First-principles data

Formula & Space group & Case & Functional & Remark & Mean atomic volume [Å3/atom] & measured \\
\hline
GaBNP & P3m1 & -2.4% biaxial strain in the (0001) plane & PET-OMat-S (machine-learned potential) & - & 11.5 & - \\
BaPu2O4 & Fd-3m & - & r2SCAN meta-GGA & - & 19.2 & - \\
HgPbSSe & P6_3mc & - & PET-OMat-S (machine-learned potential) & - & 33.2 & - \\
TiCu4Al3 & P4/mmm & - & PET-OMat-S (machine-learned potential) & doubtful: it relaxed to a cell whose proportions differ from the given one's by over 8% & 13.6 & - \\
Rb3AgCu2F9 & P-3m1 & - & r2SCAN meta-GGA & - & 14.6 & - \\
Ta2P & P-62m & - & r2SCAN meta-GGA & - & 15.5 & - \\
Ni3Sn-type Ti3In & - & - & r2SCAN meta-GGA & - & 18.0 & - \\
PtNi3Al4 & Im-3m & - & EAM (force field) & - & 13.4 & - \\
Fe2B3 & Cmcm & - & DFT (PBEsol) & - & 7.4 & - \\
LiMg5NbO8 & Immm & - & HSE06 hybrid DFT & - & 10.2 & - \\
PrCo3Cu2 & P6/mmm & - & r2SCAN meta-GGA & - & 14.8 & - \\
MoPd6Al & P4/mmm & - & HISS & doubtful & 14.7 & - \\
YScAl2N4 & C2/m & +2.4% biaxial strain in the (010) plane & r2SCAN meta-GGA & - & 11.1 & - \\
Fe5Pt6Ga & Immm & - & r2SCAN meta-GGA & - & 14.1 & - \\
Li4OBr2 & I4/mmm & - & revTPSS & - & 14.5 & - \\
RbBa2TaO5 & Immm & -1.6% biaxial strain in the (010) plane & DFT (PBEsol) & - & 17.1 & - \\
HfTiON2 & I4mm & - & r2SCAN meta-GGA & - & 15.7 & - \\
C4H18Cl2CuN10O2 & P-1 & - & r2SCAN+rVV10 & - & 9.0 & volume 9.74 Å³/atom (diffraction) \\
LaPd3Si & P4mm & - & r2SCAN meta-GGA & - & 18.8 & - \\
Ti2Mn3Si & P63/mmc & - & r2SCAN meta-GGA & - & 13.5 & - \\
Mg2Rh2Ge & P4/mbm & - & r2SCAN meta-GGA & - & 16.5 & - \\
Cs2CeI6 & P-3m1 & - & HSE06 hybrid DFT & - & 49.3 & - \\
MgSn2Te3 & P-3m1 & - & MACE-MPA-0 (machine-learned potential) & - & 31.0 & - \\
LaCo2GeSi & I4mm & - & r2SCAN meta-GGA & - & 16.8 & - \\
cubic antiperovskite Mg3NAs & - & at 10 GPa & HSE06 hybrid DFT & - & 13.6 & - \\
Y4Mg3Fe2 & P2/m & - & r2SCAN meta-GGA & - & 24.8 & - \\
Ta2Pd5RuSi4 & I4/mmm & - & PET-MAD-S 1.6 (machine-learned potential) & - & 14.3 & - \\
ReO3-type ScF3 & - & - & revPBE & - & 17.2 & volume 16.15 Å³/atom (300 K, diffraction) \\
HgMg6Te7 & I-4m2 & - & MACE-MPA-0 (machine-learned potential) & - & 34.8 & - \\
rock-salt CdO & - & - & PET-OMAD-S (machine-learned potential) & - & 13.0 & volume 12.94 Å³/atom (diffraction) \\
PtSnSb & P2/m & - & r2SCAN meta-GGA & - & 23.7 & - \\
NaLi2Sb & R3m & - & r2SCAN meta-GGA & - & 25.0 & - \\